DFT results

crystal  symmetry  system  method  remark  result  expt.
KCuCrSe3  Cmcm  -  DFT-PBE  -  density 4.69 g/cm^3; formation energy with respect to competing phases 29 meV atom⁻¹; cohesive energy 3.33 eV atom⁻¹; electronic DOS g(E_F) 0.51 per eV per atom  -
niobium sulfide (NbS2)  P63mc  freestanding sheet, 4 layers thick  PBE+D3(BJ)  -  energy of cleavage 0.60 J/m2  -
La-Ag-Al compound LaAgAl3  I4mm  -  phonons alone in r2SCAN, at 300 K  -  electron mean free path λ at room temperature (r2SCAN) 13.4 nm  -
lithium magnesium titanium nitride (Li6MgTiN4)  P-43m  -  DFT-HSE06  -  calculated energy band gap 4.02 eV  -
lithium silver palladium chloride (LiAgPdCl6)  P312  -  DFT-HSE06  -  calculated E_g^dir 1.01 eV  -
iron sulfide (FeS)  P4/nmm  freestanding sheet, 3 layers thick  PBE+D3(BJ)  doubtful  energy of cleavage 0.52 J/m2  -
Y-Sc-In compound YScIn  P3m1  SL with (m, n) = (4, 4)  DFT-PBE  -  formation energy -0.38 eV atom⁻¹  -
TiSe2O6  P21  -  DFT-PBEsol  -  maximum longitudinal piezoelectric stress coefficient 1.38 C m⁻²; d_33,max 52.3 pC/N; g_33,max 352.8 mV m/N; maximum shear piezoelectric coefficient 47.5 pC/N; hydrostatic piezoelectric charge coefficient 37.7 pC/N; highest piezoelectric coupling k² for thickness-longitudinal vibration 13.5 %  -
Au-Y compound AuY  Pm-3m  same cell size and shape as MgY  DFT-PBEsol  -  avg. NN distance r_NN 3.255 Å; average nearest-neighbor distance at the 8-coordinate Au site 3.255 Å  -
zinc telluride (ZnTe)  -  biaxially strained by -2.4% in the (001) plane  LAK  -  calculated direct band gap 1.815 eV  unstrained ZnTe (zincblende, F-43m): band gap = 2.28 eV (300 K)
Np2Se3S2  P42/mcm  -  the learned potential PET-OMATPES, at its own relaxed structure and not DFT's  -  V_0 (MLIP-relaxed structure) 22.23 Å^3/atom; MLIP formation energy (MLIP-relaxed structures) -1.486 eV atom⁻¹; ΔE_MLIP vs. competing phases (all phases MLIP-relaxed) 49 meV atom⁻¹  -
Rb3YF6  P21/c  -  DFT-r2SCAN  -  magnetic moment per atom 0.00 μB/atom  -
Na4Mn4PAs3  P4mm  -  SevenNet-l3i5 (machine-learned potential)  doubtful: it relaxed to a cell whose proportions differ from the given one's by over 8%  modulus of rigidity (Hill average) 17.03 GPa; VRH Young's modulus 38.83 GPa; ν_H 0.140; polycrystalline longitudinal sound velocity 3.087 km s⁻¹; polycrystalline transverse sound velocity 1.997 km s⁻¹; Debye temperature (elastic) 247.2 K  -
Ru-Ag-Cu compound RuAgCu2  P4/mmm  -  DFT-r2SCAN  doubtful  Fermi-surface average of v_F 4.740 10⁵ m/s  -
hexagonal YbCu5  P6/mmm  -  DFT-r2SCAN  -  magnetic moment per atom 0.00 μB/atom  -
Sn4SSeTe2  Pm  -  DFT (LDA)  -  bulk modulus K 40 GPa  -
uranium ruthenium carbide (URu3C)  Pm-3m  wavelength: 633, thickness: 10  DFT-PBEsol  -  spectrally averaged (400–700 nm) volume-normalised absorption of a small nanosphere in water 8.6 μm² per μm³; spectrally averaged (700–1350 nm) volume-normalised absorption of a small nanosphere in water 5.1 μm² per μm³; average interband ε_2 from 800 to 2500 nm 47.2  -
lanthanum palladium thorium oxide (La2PdThO6)  I4/mcm  temperature: 300  Boltzmann equation in PET-MAD, on a structure that the potential relaxed and DFT didn't  -  mean lattice thermal conductivity κ_L at room temperature (BTE, machine learning potential) 6.77 W/(m K); lattice thermal conductivity along the most conductive direction at room temperature from the Boltzmann transport equation with a machine-learned potential 7.86 W/(m K); lowest principal lattice thermal conductivity (LTC) at room temperature from a phonon BTE calculation with a machine learning potential (MLP) 4.57 W/(m K); lattice thermal conductivity anisotropy ratio κ_max/κ_min at room temperature (BTE, machine-learned potential) 1.72; direction-averaged LTC in the isotopically pure limit at room temperature (MLP-based phonon BTE) 6.82 W/(m K); mean frequency-normalised phonon linewidth at room temperature from MLIP-based Boltzmann transport 2.4 %  -
lanthanum thorium iron antimonide (LaTh2FeSb6)  C222  -  DFT-r2SCAN  -  density 8.11 g/cm^3; cohesive energy 4.40 eV atom⁻¹; electronic DOS g(E_F) 0.331 per eV per atom  -
cerium cadmium vanadium oxide (CeCdV2O8)  I-4m2  -  DFT-r2SCAN  -  calculated energy band gap 1.97 eV  -
PbAgSF  P63mc  -  DFT-HSE06  -  calculated energy band gap 1.66 eV  -
thorium nickel hydride (ThNi2H6)  P6/mmm  -  DFT-r2SCAN  -  cell volume per atom 8.0 Å^3/atom  -
uranium germanide (UGe2)  Cmmm  -  DFT-r2SCAN  -  max. atomic moment 2.19 μB; saturation magnetization 0.00 T; abs(P(E_F)) 0.0 %; energy of the lowest non-ferromagnetic order relative to the ferromagnetic state -88 meV per magnetic atom  ordered moment = 1.5 μB (orthorhombic, single crystal, for U), saturation magnetisation = 0.24 T
GaInPSb  P4mm  -  DFT-PBEsol  without LO-TO splitting  ω_max(Γ) 287 cm^-1  -